Simulation summary

At the DFT (PBE) level, neutral La_Ta (site 1 of 2) in LaLuTa2O8 in No. 5 (supercell of 24 atoms) shows a net μ_spin per cell of 2 μB and a maximum local spin moment of 0.509 μB.
At the DFT (PBE) level, YSc3Al2N6 in No. 156 shows a calculated widest band gap in the vicinity of the Fermi level of 0.271 eV and a calculated occupied-unoccupied gap of 0.271 eV.
According to PET-OMat-S (machine-learned potential), Pb2HgTe3 in P-3m1 has a softest optical mode frequency at q = 0 (negative if unstable) of 22.37 cm-1.
At the DFT (r2SCAN) level, Mo4CoB3 in No. 140 shows a formation energy from the elements of -0.38 eV/atom.
At the DFT (PBEsol) level, Sc3ZnC in No. 221 shows a softest optical mode frequency at q = 0 (negative if unstable) of 111.6 cm-1.
According to MACE-MPA-0 (machine-learned potential), Lu2GaAlO6 in No. 8 has a formation energy from the elements of -3.07 eV/atom.
According to r2SCAN+U, Co2F3 in No. 15 has a density of 4.97 g/cm^3 and a signed distance to the hull of all other phases (positive above) of 417 meV atom⁻¹.
According to DFT (PBEsol), Pb2ZrTiO6 in R3m has a static dielectric constant κ of 140.0. As measured, PbZr0.5Ti0.5O3 (alloy, P4mm) has a static permittivity of 641 (298 K, capacitance bridge).
According to r2SCAN+U, CdMoF6 in No. 148 has a volume increase of the Li-filled structure relative to the unfilled host of 4.1 %, an average Li insertion potential vs. Li metal of 3.63 V, an average binding energy E_b of Li in the voids of the host lattice of 3.63 eV/atom, an incorporated Li content x (atoms/f.u.) of 1 and an E_hull of the Li-filled phase (that phase excluded from the hull) of 33 meV atom⁻¹.
At the DFT (PBEsol) level, ZnSiN2 in No. 166 (uniaxial [1-100] strain of -1.5%) shows a polycrystalline P-wave velocity of 8.547 km s⁻¹, a transverse elastic wave velocity in the polycrystal of 4.674 km s⁻¹ and a Debye temperature Θ_D from the average sound velocity of 761.7 K.
At the DFT (r2SCAN) level, ReCl4 in No. 221 shows a magnetic moment per atom of 0.00 μ_B/atom.
At the DFT (r2SCAN) level, Tl2CuBeF6 in No. 11 shows a largest local moment of 0.76 μB, a J_s of 0.07 T and an energy change from FM to the most stable non-FM ordering of 0.0 meV per magnetic atom.
According to Boltzmann equation in PET-MAD, on a structure that the potential relaxed and DFT didn't, Cu2CoRhO4 in No. 166 (temperature: 300) has an off-diagonal share of the lattice thermal conductivity at 300 K in an MLIP-based BTE calculation of 0.0 %, a 4ph share of the total scattering rate of heat-carrying phonons at 300 K (phonon BTE with an ML potential) of 13 % and a MLIP-BTE mean free path Λ_50 at 50% thermal conductivity accumulation at 300 K of 84.2 nm.
At the RPBE against the same mixture level, CaMgPb2 in No. 225 (compare: mixture) shows a RPBE reaction energy for formation from the competing phases of 54 meV atom⁻¹.
At the HSE03 level, Mn6AgZnC2 in P4/mmm shows a maximum local spin moment of 3.660 μB.
At the r2SCAN+rVV10 level, BiAsSe3 in R3m shows a density of 6.66 g/cm^3, a signed distance to the hull of all other phases (positive above) of 53 meV atom⁻¹ and an E_coh per atom of 2.98 eV/atom.
According to r2SCAN+rVV10, BiSn2Se2I3 in P21/c has a formation energy from the elements of -0.48 eV/atom.
At the DFT (r2SCAN) level, ZrMn6Fe2Sn4 in No. 191 shows a magnetic moment per atom of 2.05 μ_B/atom.
According to DFT (r2SCAN), Ni5Fe4S8 in No. 216 has a magnetic moment per atom of 0.05 μ_B/atom.
At the DFT (LDA) level, cubic BaZrO3 (-0.75% equibiaxial strain in (001)) shows a static dielectric constant κ of 54.9. In experiments on unstrained BaZrO3 (Pm-3m), the static permittivity is 43 (ceramic, at 1 MHz).
At the DFT (PBEsol) level, BAlN2 in R3m shows a softest optical mode frequency at q = 0 (negative if unstable) of 300.7 cm-1, a lattice thermal conductivity at 300 K, averaged over x, y and z of 31.98 W m⁻¹ K⁻¹, a κ_ph(300 K) perpendicular to the c axis of 27.84 W m⁻¹ K⁻¹, a c-axis component of the lattice thermal conductivity tensor at 300 K of 40.26 W m⁻¹ K⁻¹ and an average κ_L at 300 K (isotopically pure) of 32.36 W m⁻¹ K⁻¹.
At the GW (G₀W₀@r2SCAN) level, chalcopyrite AgAlS2 in I-42d shows a calculated electronic band gap of 3.44 eV. Experiment gives AgAlS2 (I-42d) a band gap of 3.13 eV (single crystal, room-temperature gap).
According to DFT (r2SCAN), the K7LiSc8Cl16F16(100) surface in No. 42 (remark: perhaps lowered by a distortion) has an E_surf of 0.40 J m-2.
According to PBEsol+SOC, B2 ScRu in No. 221 (+0.5% equibiaxial strain in (001)) has an electronic density of states near the Fermi level (within about 0.2 eV) of 0.918 states/eV per atom and an average electron speed at the Fermi level of 5.128 10⁵ m/s.
According to r2SCAN+D3, C2H3N2S2 in No. 1 has a density of 1.57 g/cm^3.
At the DFT (PBE) level, LiCr2As3 in No. 193 shows a formation energy from the elements of -0.24 eV/atom.
At the DFT (r2SCAN) level, B20 PtAl shows a formation energy from the elements of -1.11 eV/atom. In the lab, PtAl (P213) shows a formation enthalpy of -199.9 kJ/mol (quoted from the de Boer and Pretorius compilations).
According to r2SCAN+rVV10, RbRuBr6 in No. 166 has a volume per atom of 30.8 Å³ per atom.
According to DFT (r2SCAN), CrTi2VO8 in No. 65 has a calculated smallest direct gap of 0.71 eV.
At the DFT (r2SCAN) level, 2H-LiNbSe2 in P63/mmc shows a density of 5.87 g/cm^3 and an E_coh per atom of 4.51 eV/atom.
At the DFT (r2SCAN) level, LiBeN in No. 62 shows a magnetic moment per atom of 0.00 μ_B/atom.
At the Boltzmann equation in PET-MAD, on a structure that the potential relaxed and DFT didn't level, SrMg2TeO6 in No. 12 (temperature: 300) shows an off-diagonal share of the lattice thermal conductivity at 300 K in an MLIP-based BTE calculation of 3 %, a 4ph share of the total scattering rate of heat-carrying phonons at 300 K (phonon BTE with an ML potential) of 4 % and a MLIP-BTE mean free path Λ_50 at 50% thermal conductivity accumulation at 300 K of 20.0 nm.